First-principles data

## wurtzite ZnS in P63mc
r2SCAN+rVV10 results
V/N: 19.4 Å^3/atom
experiment: volume 19.81 Å³/atom (diffraction)

## TiCu2Al in Fm-3m, at a pressure of 4 GPa
GGA-PBEsol results
density of electronic states g(E) within roughly 0.2 eV on either side of the Fermi level: 0.421 states/eV per atom
mean carrier speed at the Fermi energy: 4.952 10⁵ m/s
polycrystalline shear modulus in the Voigt-Reuss-Hill approximation: 69.36 GPa
modulus of elasticity (Hill average): 182.6 GPa
elastic stiffness coefficient c11: 206.7 GPa
elastic stiffness coefficient c12: 145.1 GPa